First-principles data

formula & symmetry & system & method & remark & highest Γ-point phonon frequency [cm⁻¹] & experiment \\
\hline
monoclinic Ba$_{5}$AuI$_{5}$ & No. 12 & - & r2SCAN+rVV10 & without LO-TO splitting & 105 & - \\
Li2NaTaS4 & P-42m & +4.5% biaxial strain in the (001) plane & r²SCAN & without LO-TO splitting & 440 & - \\
rhombohedral Ca$_{2}$Cu$_{3}$Si & No. 166 & - & HISS & without LO-TO splitting & 253 & - \\
hexagonal CdS & - & -0.75% uniaxial strain along [1-100] & optB86b-vdW & without LO-TO splitting & 291 & CdS (F-43m): highest zone-centre phonon = 246 cm⁻¹ (film, 4.1 nm, 100 K, in situ resonant Raman) \\
rhombohedral Ag$_{3}$BiTe$_{3}$ & No. 148 & - & r2SCAN+rVV10 & without LO-TO splitting & 138 & - \\
scheelite-type AgTcO4 & I41/a & - & r²SCAN & without LO-TO splitting & 897 & - \\
Ca3SSe2 & Immm & - & PBEsol & without LO-TO splitting & 229 & - \\